Computed values

HSE06 run on triclinic AlGa2InO6 (space group No. 2) finished: computed least direct gap = 4.18 eV
HSE06+D3 run on triclinic ZrY2GeSe6 (space group No. 2) finished: computed least direct gap = 1.08 eV, density = 5.80 g/cm³
HSE06 run on monoclinic Sc2SrSi3O10 (space group No. 11) finished: computed least direct gap = 6.83 eV, computed band gap with spin-orbit coupling = 6.79 eV
HSE06 run on orthorhombic strontium orthophosphate (space group No. 64) finished: computed least direct gap = 6.45 eV, computed band gap with spin-orbit coupling = 6.45 eV
an optimally tuned hybrid with spin-orbit coupling run on orthorhombic GaYBa2Te5 (space group No. 36), on the r2SCAN+rVV10 structure finished: computed least direct gap = 1.29 eV [experiment: band gap 1.08 eV (powder, diffuse reflectance)]
CAM-B3LYP run on orthorhombic Bi3CsSe5 (space group No. 62), on the r2SCAN+rVV10 structure finished: computed least direct gap = 3.88 eV
HSE06 run on monoclinic CoCaC2 (space group No. 9) finished: computed least direct gap = 0.90 eV
HSE06 run on monoclinic V(C4O4)F·2H2O (space group No. 14) finished: computed least direct gap = 3.07 eV